DFT results

RhCoLaGe2 in I-4m2 was studied in DFT (r2SCAN), where its stiffness matrix element C11 equals 195 GPa, its stiffness matrix element C12 equals 68.4 GPa, its stiffness matrix element C13 equals 82.5 GPa, its stiffness matrix element C33 equals 154 GPa, its stiffness matrix element C44 equals 68.9 GPa and its stiffness matrix element C66 equals 47.2 GPa.
UMn2Na3Se6 in C2/m was studied in DFT (r2SCAN), where its effective hole mass parallel to b equals 0.59 m₀, its hole effective mass mh* at 4° from [100] equals 0.72 m₀ and its hole effective mass at 4° from the normal to the ab plane equals 5.7 m₀.
C14H6Ag2N2NiO10 in P-1 was studied in r2SCAN+rVV10, where its mean atoms-in-molecules (AIM) charge on Ag equals 0.70 e, its mean atoms-in-molecules (AIM) charge on Ni equals 1.39 e, its mean atoms-in-molecules (AIM) charge on C equals 0.65 e, its mean atoms-in-molecules (AIM) charge on O equals -1.11 e, its mean atoms-in-molecules (AIM) charge on N equals -0.74 e and its mean atoms-in-molecules (AIM) charge on H equals 0.11 e.
Rh6SrSiAs3 in P-6m2 was studied in DFT (r2SCAN), where its ΔSC equals 0.024 meV, its London penetration depth λL equals 68 nm, its ξ equals 2400 nm, its phonon-enhanced Sommerfeld coefficient equals 17 mJ/(K² mol of formula units), its N(EF) for both spins equals 0.47 per eV per atom and its Drude plasma energy equals 3.4 eV.
Within hybrid DFT (HSE06), NbAs in I41md is found to have a heat of formation of -0.87 eV/atom.
SnCaF6 in Fm-3m was studied in DFT (r2SCAN), where its theoretical direct band gap equals 6.67 eV and its theoretical E_gap with SO coupling equals 6.66 eV.
A Nb vacancy (VNb) in NbGaO4 in C2/m was studied in r2SCAN with HSE06 band edges (remark: further charges may be stable), where its (2−/5−) CTL above the VBM equals 3.46 eV and its (2−/5−) CTL below the CBM equals 1.66 eV.
Within r2SCAN+rVV10, In2TlKBr4 in P2/m is found to have a mean atoms-in-molecules (AIM) charge on K of 0.84 e, a mean atoms-in-molecules (AIM) charge on Tl of 0.66 e, a mean atoms-in-molecules (AIM) charge on In of 0.72 e and a mean atoms-in-molecules (AIM) charge on Br of -0.73 e.
Within r2SCAN+rVV10 with HSE06 band edges, interstitial S (S_{i}) in ordered CdSe0.75S0.25 in Pmn21 is found to have an unpaired electron count at charge +1 of 1 and an unpaired electron count at charge 0 of 0.00.
Al5Ni4Ti in P4/mmm (ε_biax = -2% in the (001) plane) was studied in TM, where its average DOS within approximately ±0.2 eV of the Fermi level equals 0.513 states/eV per atom.
Co3Cu4YO12 in Im-3 was studied in r2SCAN+U (remark: One compound that might be among its lowest competing phases, Cu5Co19O32 (structure by analogy, space group R3m, with 56 atoms in its primitive cell), went uncalculated, so the energy above the hull may be too low), where its E_above_hull equals 86 meV per atom.
Experiment gives Ga3Rh (Cmc21) a volume of 15.56 Å³/atom (diffraction). Within hybrid DFT (HSE06), Ga3Rh in P42/mnm is found to have a cell volume per atom of 17.3 Å³/atom.
Within HISS, CaPtGeSi2 in I4mm is found to have a cell volume per atom of 18.1 Å³/atom.
Within DFT (r2SCAN), Rh7La3P4 in C2/m is found to have a CIELAB lightness L* of 75, a color coordinate a* of 2, a CIELAB b* of 3 and a CIELAB chroma of 4.
N-type conduction in PdZrGe in Pnma was studied in r2SCAN + SOC (remark: The undoped crystal's own electrons and holes change the coefficient by 10 μV/K or more up to 10²⁰ per cm³ at 300 K, up to 10²¹ at 600 K and up to 10²¹ at 900 K, and the second set's often at heavier doping and lower temperature too. Those values hang on the overlap, and on giving electrons and holes the same relaxation time. HSE06 gives these bands no gap), where its (PF/τ)_max (300 K) equals 7.2 ×10¹⁰ W/(m K² s), its (PF/τ)_max (600 K) equals 23 ×10¹⁰ W/(m K² s) and its (PF/τ)_max (900 K) equals 31 ×10¹⁰ W/(m K² s).
Within r2SCAN+U, manganotantalite (Ta2MnO6) (temperature: 300 K) is found to have a κL along a of 4.2 W m⁻¹ K⁻¹, a phonon thermal conductivity along b of 4.8 W m⁻¹ K⁻¹ and a LTC along the c-axis of 7.6 W m⁻¹ K⁻¹.